HfZr2As3 (space group Immm) by r²SCAN → calculated band-gap energy (incl. SOC) 0.00 eV
gallium phosphide, Te_{P}–H_{i} by HSE06 (remark: Te_P–H_i(+2) is lower with its parts further apart) → metastable charge-state transition level (+1/+2) referenced to the VBM 1.12 eV, metastable charge-state transition level (+1/+2) under the CBM 1.11 eV
SbS2 (space group C2/m), 2D sheet, layer number N = 1 by TM (remark: doubtful: it includes the strain energy of another functional's geometry) → formation energy from the elements -0.18 eV atom⁻¹
rhombohedral LaCuO3 by GGA-PBEsol → mean atomic volume 11.3 Å³ per atom; vs expt.: volume 11.54 Å³/atom (diffraction)
Ti2Ni2AlSb (titanium nickel aluminum antimonide) (space group I-42d) by HSE06 → calculated bandgap 0.79 eV
rhombohedral RbHoO2(10-14) on an orthorhombic thallium fluoride (001) substrate, coincidence cell 2 by r2SCAN+rVV10 → W_sep 0.757 J/m2, shortest nearest-neighbor distance across the interface 2.27 Å, interface dipole potential -1.08 eV
antiperovskite Ca3TlN by r²SCAN → single-crystal elastic constant C11 94.2 GPa, single-crystal elastic constant C12 32.5 GPa, single-crystal elastic constant C44 43.7 GPa
C8H4N2 (space group P21/c) by rVV10 → CBM effective mass 2.38 m_0
SrZnMnSe3 (strontium zinc manganese selenide) (space group Cmcm) by r²SCAN → formation energy from the elements -1.30 eV atom⁻¹
Al2SiS (space group I-42d), (110) surface plane, t_film = 3.9 Å by HSE06 → calculated bandgap 1.99 eV
Sr5CaO6 (space group C2/m) by HSE06 → calculated minimum direct band gap 4.95 eV
Ca-Mg-Rh compound Ca3MgRh8 (space group R3m) by r²SCAN → volume-normalized absorption cross section of a small nanosphere in water (400–700 nm) 16 μm²/μm³, volume-normalized absorption cross section of a small nanosphere in water (700–1350 nm) 2.6 μm²/μm³
TlS (space group R-3m), (10-11) surface by r²SCAN → surface energy σ 0.24 J/m2
Co-Ni compound CoNi5 (space group Cmmm) by r²SCAN → magnetic moment 0.94 Bohr magnetons per atom
SrCaAl4O8 (space group Imm2), at 600 K by r²SCAN → a-axis lattice thermal conductivity 2.2 W/(m K), κ_lat (b axis) 2.3 W/(m K), κ_lat (c axis) 2.2 W/(m K)
K2CaSnO4 (potassium calcium tin oxide) (space group P2/m) by GGA-PBEsol → mean atomic volume 14.8 Å³ per atom